| compound | symmetry | case | theory | remark | result | experiment |
|---|---|---|---|---|---|---|
| Ca2NiRh3Si4 | P-4m2, No. 115 | - | r²SCAN | - | (ρλ)_max (worst transport axis) 36.5 ×10⁻¹⁶ Ω m² | - |
| CGeLa2O7 | P-1, No. 2 | T/K = 300 | r²SCAN | - | frequency at which the normalised accumulated lattice thermal conductivity for 100 nm crystallites reaches 50% 62 cm⁻¹; frequency at which the normalised accumulated lattice thermal conductivity for 100 nm crystallites reaches 90% 235 cm⁻¹ | - |
| Mg6RhAg | I4/mmm | - | HSE06 | - | lowest zone-centre optic mode frequency (negative when imaginary) 79.62 cm⁻¹ | - |
| ordered ReCoPdGa0.5Al0.5 | P-4m2, No. 115 | - | HSE06 | doubtful | formation enthalpy -0.04 eV per atom | - |
| FeLi4O12SbW2 | P1, No. 1 | - | r²SCAN+U | - | mean Fe spin magnetic moment including the spin polarization it induces 5 Bohr magnetons | - |
| SrLaAsTe | R3m | at 600 K | r²SCAN+rVV10 | - | cubic force at classical thermal amplitudes (% of harmonic) 25; 4ph percentage of the scattering rate of heat-carrying modes 17; tunnelling contribution as a percentage of thermal conductivity 3 | - |
| AgAuSe4Sn2 | Fmm2, No. 42 | - | r²SCAN+rVV10 | - | n(Ag 4d) per atom summed over filled states 9.9; barycentre of the filled part of the Ag 4d band referenced to the Fermi energy -3.90 eV; n(Au 5d) per atom summed over filled states 9.7; barycentre of the filled part of the Au 5d band referenced to the Fermi energy -3.47 eV; n(Sn 5s) per atom summed over filled states 1.6; barycentre of the filled part of the Sn 5s band referenced to the Fermi energy -7.12 eV | - |
| Pnma Ni3B(010) on F-43m BN(111)B | - | - | r²SCAN+rVV10 | this method failed a lab check: work of separation | W_sep 3.89 J/m^2 | - |
| Rb2K3InBr6 | C2/m | - | r²SCAN+rVV10 | - | electron effective mass along the b axis 0.41 mₑ; effective electron mass in the c direction 0.84 mₑ; me* (⊥ bc) 12 mₑ | - |
| CGaNSc3 | P-3m1, No. 164 | - | r²SCAN | - | Im ε_inter at ħω = 3 eV 6.9; Im ε_inter at ħω = 5 eV 7.3 | - |
| GaMgRh2 | Fm-3m, No. 225 | - | r²SCAN | - | bare intraband plasma frequency ħω_p 6.04 eV; lowest-energy plasmon 18.70 eV; plasmonic figure of merit −ε′/ε″ at 633 nm 0.09; solar energy absorption of an opaque layer 42 %; VLT (10 nm film) 30 %; mean interband ε″ (800–2500 nm) 15 | - |
| CLa2Si2W2 | C2/m, No. 12 | (001)-oriented surface, LaSi-terminated, with W beneath | r²SCAN | - | perpendicular relaxation of the outermost lanthanum atoms away from the slab's central plane 0.03 Å; perpendicular relaxation of the outermost silicon atoms away from the slab's central plane -0.06 Å | - |
| Rb3LaPu2S6 | C2/m | - | r²SCAN+rVV10 | - | μ_Pu 4.74 Bohr magnetons | - |
| AuFePt6 | P4/mmm, No. 123 | - | r²SCAN | - | L* 88; CIELAB a* (+ red, − green) 0.00; CIE b* 3; C* value in CIELAB color space 3 | - |
| CuGaHfSc | F-43m, No. 216 | - | r²SCAN | - | DOS at EF with SOC 0.51 per eV per atom | - |
| CaIrNiP2 | I-4m2, No. 119 | - | r²SCAN | - | DOS at EF with SOC 0.57 per eV per atom; cohesive energy including spin-orbit coupling 4.81 eV per atom | - |
| Ba3Ca3Sr8 | C2/m, No. 12 | - | r²SCAN | - | magnetisation μ0M 0.039 T; DOS spin polarization at EF 3 % | - |
| non-crystalline Y-doped HfO2 (10 cation % Y) | - | - | r²SCAN+rVV10 | a learned potential made the glass | κ_min (Cahill-Pohl, 300 K) 0.94 W m-1 K-1; high-temperature minimum thermal conductivity (Cahill model) 1.0 W m-1 K-1; longitudinal sound velocity 4.84 km/s; vT 2.55 km/s | - |
| IrNi3Si2 | Pmc21, No. 26 | - | r²SCAN | - | Re εr at 633 nm wavelength 2.9; imaginary relative permittivity (2nk) at 633 nm 18 | - |
| NbRu6Zr5 | Immm, No. 71 | - | r²SCAN | - | ωp 4.36 eV; √⟨v_F²⟩ 5.54 ×10⁵ m/s; ρ0 × λ 16.2 ×10⁻¹⁶ Ω m²; ωp,min 4.17 eV; largest principal value of ωp 4.63 eV; product of resistivity and electron mean free path along the most favourable axis 15.2 ×10⁻¹⁶ Ω m² | - |
| Mg3RhY | P21/m, No. 11 | - | r²SCAN | - | elastic stiffness constant C11 113 GPa; elastic stiffness constant C12 34.3 GPa; elastic stiffness constant C13 32.3 GPa; elastic stiffness constant C22 102 GPa; elastic stiffness constant C23 25.5 GPa; elastic stiffness constant C33 105 GPa | - |
| samarium nitride | Fm-3m, No. 225 | - | r²SCAN | - | average QTAIM charge of Sm 1.85 e; average QTAIM charge of N -1.85 e | - |
| BaLa2O4 | Fd-3m | interstitial H, in the growth that favours it most | r²SCAN with HSE06 band edges | - | energy of formation for net charge +1 with the electron chemical potential at the VBM -1.73 eV; energy of formation for net charge -1 with the electron chemical potential at the VBM 5.01 eV | - |
| PtSiZr | Pnma, No. 62 | free carriers (electrons) | r²SCAN+SOC | The undoped crystal's own electrons and holes change the coefficient by 10 μV/K or more up to 10²⁰ per cm³ at 300 K, up to 10²⁰ at 600 K and up to 10²¹ at 900 K, and the second set's often at heavier doping and lower temperature too. Those values hang on the overlap, and on giving electrons and holes the same relaxation time. HSE06 gives these bands no gap | maximum PF/τ at 300 K 3.3 ×10¹⁰ W/(m K² s); maximum PF/τ at 600 K 13 ×10¹⁰ W/(m K² s); maximum PF/τ at 900 K 19 ×10¹⁰ W/(m K² s) | - |
| Rb2ZnBiH | P21/m | - | HSE06 | - | calculated smallest direct gap 1.72 eV; calculated band gap with SOC 1.44 eV; calculated SOC-corrected minimum direct gap 1.44 eV | - |
| O8Se2SrU | P-1, No. 2 | - | r²SCAN | - | zz component of the Sr electric-field-gradient tensor in its principal axis system -5.31 ×10²¹ V/m²; EFG asymmetry (Sr) 0.98; magnitude of CQ(Sr) 39.2 MHz; highest ν_NQR(Sr) 5.99 MHz; zz component of the U electric-field-gradient tensor in its principal axis system 86.5 ×10²¹ V/m²; EFG asymmetry (U) 0.23 | - |
| Ir3Ge7-type molybdenum antimonide | - | - | r²SCAN | - | plasma frequency ωp 2.4 eV; Fermi velocity vF (rms) 0.24 ×10⁶ m/s; N(EF) for both spins 0.86 per eV per atom; dimensionless electron–phonon coupling (EPC) strength λ 1.24; transport EPC parameter 1.23; phonon energy ħω where cumulative λtr(ω) reaches λtr/2 12 meV | electron–phonon coupling constant 0.57 (polycrystal, by McMillan's formula, McMillan equation) |
| Nb5Ta2Ti | I4/mmm, No. 139 | - | r²SCAN | - | d(log moment)/d(log volume) 10.6; B 166 GPa | - |
| C2SiTa2Zr | P63mc, No. 186 | - | PBEsol | - | lowest zone-centre optic mode frequency (negative when imaginary) 58.28 cm⁻¹; phonon-limited in-plane resistivity ρab at 300 K 18.65 μΩ cm; phonon-limited resistivity along the c axis at 300 K 22.37 μΩ cm; electron-phonon coupling parameter 0.467; electronic MFP λe (T = 300 K) 7.136 nm | - |
| ScTiZr | P-3m1, No. 164 | - | r²SCAN | - | zz component of the Sc electric-field-gradient tensor in its principal axis system -1.20 ×10²¹ V/m²; EFG asymmetry (Sc) 0.00; magnitude of CQ(Sc) 6.40 MHz; highest ν_NQR(Sc) 1.37 MHz; zz component of the Zr electric-field-gradient tensor in its principal axis system 4.82 ×10²¹ V/m²; EFG asymmetry (Zr) 0.00 | - |
| FePd3 | Pmmn, No. 59 | - | r²SCAN | - | zz component of the Fe electric-field-gradient tensor in its principal axis system -1.45 ×10²¹ V/m²; EFG asymmetry (Fe) 0.88 | - |
| AmO6Sr2Yb | P21/c, No. 14 | - | r²SCAN | - | n(Am 5f) per atom summed over filled states 5.8; occupied Am 5f band centre relative to the VBM -1.26 eV; n(O 2p) per atom summed over filled states 4.9; occupied O 2p band centre relative to the VBM -2.38 eV | - |